With DFT (r2SCAN), we obtain for tetragonal Rh2MnIn (space group P4/mmm) a magnetisation of 0.89 T and a spin polarisation at Fermi level of 12 %.
With DFT (r2SCAN), we obtain for monoclinic Bi2MgRuO6 (space group P2_1/c) (remark: without LO-TO splitting) a top optical phonon of 646 cm⁻¹.
Calculations on cubic Ba2CeFeO6 (space group Fm-3m) with r2SCAN+U yield a plasma frequency of 2.15 eV, a rms Fermi velocity of 3.47 ×10⁵ m/s, a resistivity times mean free path of 37.9 ×10⁻¹⁶ Ω m² and a spin polarisation of current of 100 %.
With PBE0-1/3, we obtain for rhombohedral PbSnSSe (space group R3m) (+0.8% isotropic strain within the (0001) plane) a theoretical smallest direct gap of 1.030 eV, an energy relative to the unstrained cell of 0.241 meV/atom and a mean in-plane stress, positive in tension of 0.365 GPa.
With SevenNet-l3i5 (machine-learned potential), we obtain for trigonal SrRuIrS6 (space group P312) an elastic constant C44 of 23.30 GPa, a Poisson's ratio (Hill average) of 0.388, a longitudinal speed of sound in a polycrystal of 4.835 km/s, a transverse speed of sound in a polycrystal of 2.067 km/s and an elastic Debye temperature of 257.3 K.
Calculations on Ag2MgInF7 weberite with DFT (r2SCAN) yield an electrons per atom (filled shells, Ag 4d) of 10, a band centre from the valence band top (filled shells, Ag 4d) of -0.90 eV, an electrons per atom (filled shells, In 5s) of 0.4, a band centre from the valence band top (filled shells, In 5s) of -6.67 eV, an electrons per atom (filled shells, In 5p) of 0.5 and a band centre from the valence band top (filled shells, In 5p) of -5.05 eV.
Calculations on OsBeSi (space group I4mm) with derived from r2SCAN, and from the RPA on the lowest face (on RPBE's orbitals, with r2SCAN's relaxation) yield a Griffith toughness by the RPA of 1.62 MPa √m.
With PET-OMAD-S (machine-learned potential), we obtain for tetragonal La2PdCu (space group P4/mmm) a volume of 23.4 Å³ per atom.
Calculations on niobium phosphide (001) (I4_1md) on aluminum (111) (Fm-3m) with r2SCAN+rVV10 yield a shortest distance across of 2.65 Å.
With DFT (r2SCAN), we obtain for orthorhombic TlLu2F7 (space group Cmmm) an electron mass (along a) of 0.82 m_e, an electron mass (along c) of 0.89 m_e and an electron mass (along b) of 1.7 m_e.
Calculations on CaAlO(BO3) (space group Ccc2) with an estimate of Ce³⁺'s light (PBEsol ΔSCF and a learned potential's force constants) yield an estimated Stokes shift of Ce³⁺ of 0.17 eV and an estimated width of each of Ce³⁺'s two emission bands at 300 K of 173 meV.
With HSE06+SOC, we obtain for holes in Sr2ZnWO6 (space group Fm-3m) a Seebeck coefficient at 300 K (doping 1e+18 per cm³) of 650 μV/K, a Seebeck coefficient at 300 K (doping 1e+19 per cm³) of 454 μV/K, a Seebeck coefficient at 300 K (doping 1e+20 per cm³) of 274 μV/K and a Seebeck coefficient at 300 K (doping 1e+21 per cm³) of 135 μV/K.
Calculations on monoclinic C4H8K2N4NiO10 (space group P2_1/c) with r2SCAN+U+rVV10 yield a theoretical least direct gap of 2.64 eV.
With DFT (r2SCAN), we obtain for CuAgIn2 (space group Amm2) a resistivity times mean free path along worst axis of 11.8 ×10⁻¹⁶ Ω m².
With PBE+D3, we obtain for monoclinic KPb2Cl5 (space group P2_1/c) (remark: it relaxed far from the starting structure) an isotropic shear modulus of 12.0 GPa, an isotropic Young's modulus of 31.1 GPa, an isotropic Poisson's ratio of 0.299, an elastic constant C11 of 44.0 GPa, an elastic constant C12 of 20.1 GPa and an elastic constant C13 of 20.8 GPa. Experiment gives it a shear modulus of 11 GPa (G44, approximate) and a Young's modulus of 29.9 GPa (E1, approximate).
With DFT (r2SCAN), we obtain for monoclinic ordered AgIn0.75Al0.25Se2O8 (31-1) (space group C2/m) a surface energy of 0.39 J/m².
With the learned potential PET-MAD, at its own relaxed structure and not DFT's, we obtain for La2Te3 (space group Pnma) a volume in a learned potential, at its own relaxed structure of 35.06 Å³ per atom, a formation energy in a learned potential, at its own relaxed structures of -1.904 eV per atom and an energy above rivals in a learned potential, at its own relaxed structures of -35 meV per atom. Experiment gives La2Te3 (I-43d) a formation enthalpy of -784.9 kJ/mol, or -1.627 eV/atom.
Calculations on tetragonal Ni4Si (110) (space group I4/m) (without spin polarization) with DFT (r2SCAN) yield a surface energy of 2.44 J/m².
With DFT-PBEsol, we obtain for tetragonal ordered Ga0.4Al0.6As (space group I-4m2) (remark: without LO-TO splitting) a top optical phonon of 385 cm⁻¹.
Calculations on triclinic V3OF11 (space group P-1) with r2SCAN+U+rVV10 yield a density of 3.45 g/cm³.
With DFT (r2SCAN), we obtain for orthorhombic Ca3Mg4Ge4 (space group Immm) an absorption of a small sphere in water (400 to 700 nm) of 6.8 μm²/μm³ and an absorption of a small sphere in water (700 to 1350 nm) of 1.0 μm²/μm³.
With r2SCAN+rVV10, we obtain for monoclinic K2NaGaBr4 (space group P2/m) a band centre from the valence band top (filled shells, Br 4p) of -1.97 eV.
With r2SCAN+SOC, we obtain for holes in K3NO4 (space group Pnma) (remark: The holes are so heavy that they may hop rather than move in bands, which the calculation assumes) a Seebeck coefficient at 900 K (doping 1e+18 per cm³) of 898 μV/K, a Seebeck coefficient at 900 K (doping 1e+19 per cm³) of 700 μV/K, a Seebeck coefficient at 900 K (doping 1e+20 per cm³) of 501 μV/K and a Seebeck coefficient at 900 K (doping 1e+21 per cm³) of 302 μV/K.
Calculations on TiFe4Ni15 (space group P4/mmm) with DFT (r2SCAN) yield a states at the Fermi level per eV per atom of its element (Ti 3d) of 0.34, a states at the Fermi level per eV per atom of its element (Fe 3d) of 0.25 and a states at the Fermi level per eV per atom of its element (Ni 3d) of 0.61.